First-principles data

Within r2SCAN+rVV10, BaIrGa (P4/nmm) is found to have an energy above hull (E_hull) of 1 meV per atom, a cohesive energy (E_coh) of 4.82 eV per atom, a N(E_F) of 0.09 per eV per atom, a γ_band of 0.63 mJ/(mol K²), a ρ_calc of 8.46 g/cc and a ΔE_f with SOC of -0.515 eV per atom.
Within DFT-r2SCAN, Y4Rh2Pd (I-42d) is found to have an energy above hull (E_hull) of 44 meV per atom, a cohesive energy (E_coh) of 5.26 eV per atom, a N(E_F) of 0.32 per eV per atom, a γ_band of 5.32 mJ/(mol K²) and a ρ_calc of 6.88 g/cc.
NbNi3Zn2 (P4/mmm) was studied in DFT-r2SCAN, where its energy above hull (E_hull) equals 31 meV per atom, its cohesive energy (E_coh) equals 4.12 eV per atom, its N(E_F) equals 0.48 per eV per atom, its γ_band equals 6.84 mJ/(mol K²) and its ρ_calc equals 8.94 g/cc.
Within PBEsol+DMFT, SrNi2Ge (P63/mmc) is found to have an electronic heat capacity coefficient of 6.544 mJ/(mol K²).
Within r2SCAN+rVV10, a-Hf28.8Al5.5O65.8 (remark: a learned potential made the glass) is found to have a vibrational entropy S_vib at 300 K of 2.30 k_B per atom and a zero-point energy per atom of 71.1 meV per atom.
ZrTaMn2 (Cmmm) was studied in PBEsol+DMFT, where its electronic heat capacity coefficient equals 12.484 mJ/(mol K²).
Within PBEsol+DMFT, Ti5Rh3 (P4/mmm) is found to have an electronic heat capacity coefficient of 17.288 mJ/(mol K²).
Within DFT-r2SCAN, ZrPd7Sn2 (I4/mmm) is found to have an energy above hull (E_hull) of 67 meV per atom, a cohesive energy (E_coh) of 4.68 eV per atom, a N(E_F) of 0.30 per eV per atom, a γ_band of 7.0 mJ/(mol K²), a ρ_calc of 9.95 g/cc and a ΔE_f with SOC of -0.583 eV per atom.
Zr3N2 (Immm) was studied in DFT-r2SCAN, where its phonon entropy at 50 K equals 5.0 J/(mol K), its phonon entropy at 100 K equals 25.5 J/(mol K), its phonon entropy at 200 K equals 70.5 J/(mol K), its phonon entropy at 298 K equals 108.0 J/(mol K), its phonon entropy at 600 K equals 186.0 J/(mol K) and its phonon entropy at 1000 K equals 247.5 J/(mol K).
Within DFT-r2SCAN, MgNiAl (Imma) is found to have an energy above hull (E_hull) of 75 meV per atom, a cohesive energy (E_coh) of 3.69 eV per atom, a N(E_F) of 0.31 per eV per atom, a γ_band of 2.22 mJ/(mol K²) and a ρ_calc of 4.16 g/cc.
Within r2SCAN+rVV10, a-Ti0.37Si0.33Nb0.3O2.15 (remark: a learned potential made the glass) is found to have a vibrational entropy S_vib at 300 K of 2.06 k_B per atom and a zero-point energy per atom of 83.4 meV per atom.
Within PBEsol+DMFT, TiCo2Al (Imm2) is found to have an electronic heat capacity coefficient of 6.928 mJ/(mol K²).
Within DFT-r2SCAN, PuAl3 (Pm-3m) is found to have an energy above hull (E_hull) of 19 meV per atom, a cohesive energy (E_coh) of 3.87 eV per atom, a N(E_F) of 0.80 per eV per atom, a γ_band of 7.56 mJ/(mol K²), a ρ_calc of 7.00 g/cc and a ΔE_f with SOC of -0.381 eV per atom. As measured, PuAl3 (Pm-3m) has a density of 6.862 g/cm³ (cubic, form stable above 1483 K, X-ray density). As measured, PuAl3 (9-layer polytype, R-3m) has a formation enthalpy of -180.7 kJ/mol (solution calorimetry).
Within a learned potential, harmonic, at constant volume, without any electrons' part, on a structure that the potential relaxed and DFT didn't, Lu3AlO6 (R-3) is found to have a constant-volume heat capacity C_V at 298 K (MLIP, harmonic approximation) of 190 J/(mol K).
Within r2SCAN+rVV10, TlAgUSe4 (P-1) is found to have an energy above hull (E_hull) of 72 meV per atom, a cohesive energy (E_coh) of 3.96 eV per atom, a N(E_F) of 0.16 per eV per atom, a γ_band of 2.59 mJ/(mol K²), a ρ_calc of 8.02 g/cc and a ΔE_f with SOC of -0.756 eV per atom.
Within PBEsol+DMFT, Ta3NbMo2 (P4/mmm) is found to have an electronic heat capacity coefficient of 15.528 mJ/(mol K²).
Within r2SCAN, harmonic, MgCo3B2 (P6/mmm) is found to have a r2SCAN ratio of the top to the bottom of the first phonon gap (1 if gapless) of 1.19, a r2SCAN-calculated energy of zero-point motion of 63.9 meV per atom and a r²SCAN-calculated S_vib at 298 K of 116.4 J/(mol K).
Within DFT-r2SCAN, Y3Ag2Ga (P4/mmm) is found to have an energy above hull (E_hull) of 27 meV per atom, a cohesive energy (E_coh) of 3.93 eV per atom, a N(E_F) of 0.55 per eV per atom, a γ_band of 7.86 mJ/(mol K²) and a ρ_calc of 6.51 g/cc.
GaHfTa2N2 (P63/mmc) was studied in DFT-r2SCAN, where its energy above hull (E_hull) equals 120 meV per atom, its cohesive energy (E_coh) equals 6.86 eV per atom, its N(E_F) equals 0.40 per eV per atom, its γ_band equals 5.70 mJ/(mol K²), its ρ_calc equals 13.48 g/cc and its ΔE_f with SOC equals -1.079 eV per atom.
Y6Si2TeS3 (C2/m) was studied in DFT-r2SCAN, where its energy above hull (E_hull) equals 57 meV per atom, its cohesive energy (E_coh) equals 5.48 eV per atom, its N(E_F) equals 0.28 per eV per atom, its γ_band equals 7.9 mJ/(mol K²), its ρ_calc equals 4.69 g/cc and its ΔE_f with SOC equals -1.714 eV per atom.
Within DFT-r2SCAN, Ca3Ta3WN8 (R-3m) is found to have an energy above hull (E_hull) of 95 meV per atom, a cohesive energy (E_coh) of 6.33 eV per atom, a N(E_F) of 0.39 per eV per atom, a γ_band of 13.8 mJ/(mol K²), a ρ_calc of 8.51 g/cc and a ΔE_f with SOC of -1.225 eV per atom.
Within PBEsol+DMFT, Ir2RhAl3 (Cmmm) (biaxial ε_∥ = +2%, (001) plane) is found to have an electronic heat capacity coefficient of 6.552 mJ/(mol K²).
CuPS3 (R-3) was studied in r2SCAN+rVV10, where its energy above hull (E_hull) equals 59 meV per atom, its cohesive energy (E_coh) equals 3.63 eV per atom, its N(E_F) equals 0.36 per eV per atom, its γ_band equals 4.20 mJ/(mol K²) and its ρ_calc equals 3.35 g/cc.
Ni6GaGe (P4/mmm) was studied in DFT-r2SCAN, where its energy above hull (E_hull) equals 0.0 meV per atom, its cohesive energy (E_coh) equals 4.59 eV per atom, its N(E_F) equals 0.63 per eV per atom, its γ_band equals 12.00 mJ/(mol K²) and its ρ_calc equals 9.29 g/cc.